Computed values

Task: estimate the PBEsol result for δ1-MoN.
Answer: volume per atom 9.9 Å³/atom
Experiment gives MoN (P63mc) a volume of 10.01 Å³/atom (diffraction).

Q: What does HSE06 + spin-orbit coupling give for Tl$_2$HgSiSe$_4$ (I$\bar{4}$2m, #121)?
A: The S$_{undoped}$(600 K) is -183 μV/K and the S$_{undoped}$(900 K) is -194 μV/K.

Task: estimate the r2SCAN+rVV10 shifted to the HSE06 gap result for K2CaHgBr6 (R3).
Answer: absorption threshold for vertical transitions at α = 1 μm⁻¹ 3.50 eV, calculated offset of the absorption onset above the band gap 0.24 eV, absorption threshold for vertical transitions at α = 10 μm⁻¹ 3.79 eV, direct-transition absorption coefficient α(589 nm) 0.00 per μm and ideal solar cell efficiency η (thickness L = 0.5 μm, direct absorption) 1.2 %

Task: estimate the r2SCAN result for CsBiF$_6$ (R$\bar{3}$, #148).
Answer: max. polar LO freq. 578 cm-1

Task: estimate the r2SCAN+rVV10 shifted to the HSE06 gap result for Rb$_2$TlBi (P2$_1$/m, #11).
Answer: refractive index n (λ → ∞) 3.42, optical permittivity ε$_{opt}$ 11.7, 589 nm refractive index 3.13, Δn(λ → ∞) 1.284, refractive-index anisotropy at 589 nm 2.173 and absorption threshold for vertical transitions at α = 1 μm⁻¹ 0.63 eV

Q: What does r2SCAN+D3(BJ) give for arsenic replacing sulfur (As$_\text{S}$) (site 3 of 3) in Sn$_2$S$_3$Se (Cm, #8) (x_As = 8.33%)?
A: The cell parameter a is 13.69 Å, the b-axis lattice constant is 3.710 Å, the lattice parameter c is 6.412 Å, the ⟨d⟩ from the doped site to its 3 NNs is 2.712 Å and the volumetric strain based on volume per atom is 0.368 %.

Q: What does r2SCAN give for Ca$_3$Pd$_8$Ga (R3m, #160)?
A: The color coordinate L* is 80, the CIE a* is 1, the b* is 2 and the CIELAB chroma C* is 2.

Task: estimate the r2SCAN+rVV10 result for Mn$_4$GaSe$_4$S$_4$ (F$\bar{4}$3m, #216).
Answer: E$_f$ -0.80 eV per atom

Task: estimate the anisotropic Eliashberg theory in r2SCAN result for Li$_3$YIn$_4$ (R$\bar{3}$m, #166).
Answer: anisotropic Migdal–Eliashberg critical temperature T$_c$ (r²SCAN, SOC-corrected where applicable) 3.7 K

Q: What does a learned potential, Reuss's bound at 300 K, on a structure that the potential relaxed and DFT didn't give for BaAg2O2 (I41/amd)?
A: The MLIP-predicted bulk modulus (Reuss average) at 300 K is 58.3 GPa.

Task: estimate the r2SCAN result for Sc$_6$SiSe$_5$ (C2/m, #12).
Answer: volume-normalized absorption cross section of a small nanosphere in water (400–700 nm) 17 μm²/μm³ and volume-normalized absorption cross section of a small nanosphere in water (700–1350 nm) 19 μm²/μm³

Q: What does PBEsol give for TaCo2Al (Fm-3m) (-2.25% biaxial strain in the (001) plane)?
A: The average DOS within approximately ±0.2 eV of the Fermi level is 0.608 states/eV per atom, the average Fermi velocity is 2.598 10⁵ m/s, the spin polarization near E$_F$ is 9.66 %, the maximum local spin moment is 0.873 μ_B, the E$_{strained}$ − E$_{unstrained}$ is 12.27 meV/atom and the ⟨σ$_∥$⟩ (tension positive) is -5.420 GPa.
In experiments on unstrained TaCo2Al (Fm-3m), the ordered moment is 0.75 μB (for Co).

Q: What does r2SCAN give for LiSr$_4$Ag$_3$ (Pmm2, #25)?
A: The reflectivity for light of wavelength 450 nm is 61 %, the reflectivity for light of wavelength 550 nm is 64 %, the reflectivity for light of wavelength 633 nm is 72 % and the reflectivity for light of wavelength 650 nm is 73 %.

Q: What does r2SCAN+rVV10 with HSE06 band edges give for V on Zn's site in CdZn2Te3 (Cc) (site 4a at 0.0 0.25 0.5)?
A: The zero-phonon transition energy for electron capture by the q = +1 defect is 1.19 eV, the Franck-Condon shift d$_{FC}$ for capture of an electron by a center of charge +1 is 0.23 eV, the average phonon energy for electron capture in charge state +1 is 16 meV, the lower bound on the HR factor for electron capture at charge +1 is 14.6, the classical ΔE$_b$ for nonradiative electron capture at charge +1 is 1.02 eV and the luminescence band maximum for radiative capture of an electron by the defect with charge +1 is 0.96 eV.

Task: estimate the r2SCAN result for NbVW$_2$ (Immm, #71).
Answer: average Bader volume per Nb atom 14.9 Å^3, average Bader volume per V atom 11.2 Å^3 and average Bader volume per W atom 18.3 Å^3

Task: estimate the r2SCAN result for α-MnAs.
Answer: K$_0$ 70 GPa
In the lab, MnAs (P63/mmc) shows a bulk modulus of 28.8 GPa (single crystal, Reuss value from compliances measured by Dörfler and Bärner).

Q: What does PBEsol, at the ground state's structure give for La$_4$Al$_6$O$_{15}$ (C2/c, #15)?
A: The Ce(III) 5d level depth below E$_C$ (est.) is 0.05 eV.

Task: estimate the r2SCAN+rVV10 result for CsKNa$_2$S$_2$ (P4mm, #99).
Answer: energy separation between the two highest valence bands 0.00 eV

Q: What does r2SCAN+rVV10 give for YAsS3 (Ama2) (remark: without LO-TO splitting)?
A: The ω$_{max}$(Γ) is 370 cm-1.

Task: estimate the HSE06 result for IrIn$_2$ (C2/m, #12) (+3% equibiaxial strain in (001)).
Answer: volume per atom 20.5 Å³/atom

Task: estimate the r2SCAN result for a self-localized hole in LaZnSbO (P4/nmm, #129) (remark: no self-trapped carrier was found).
Answer: polaron stabilization energy 0.00 eV

Q: What does SevenNet-0 (machine-learned potential) give for SnGeSi$_6$ (Pmm2, #25) (+3% [010]/[001] shear strain)?
A: The minimum optical phonon frequency ω$_{min}$ at the Γ point (imaginary modes negative) is 78.67 cm-1.

Q: What does r2SCAN give for MgRu$_2$O$_6$ (P4$_2$/mnm, #136)?
A: The density of states effective mass for electrons is 0.91 m_e, the effective density of states in the conduction band at 300 K is 2.2e+19 cm⁻³, the energy separation to the next conduction band of the same spin is 0.19 eV, the valence-band hole effective mass is 2.2 m_e, the hole density-of-states effective mass is 5.5 m_e and the effective DOS N$_v$ (T = 300 K) is 3.3e+20 cm⁻³.

Q: What does r2SCAN+rVV10 give for Cs$_3$Rb$_2$InCl$_6$ (C2/m, #12)?
A: The E$_f$ is -2.06 eV per atom.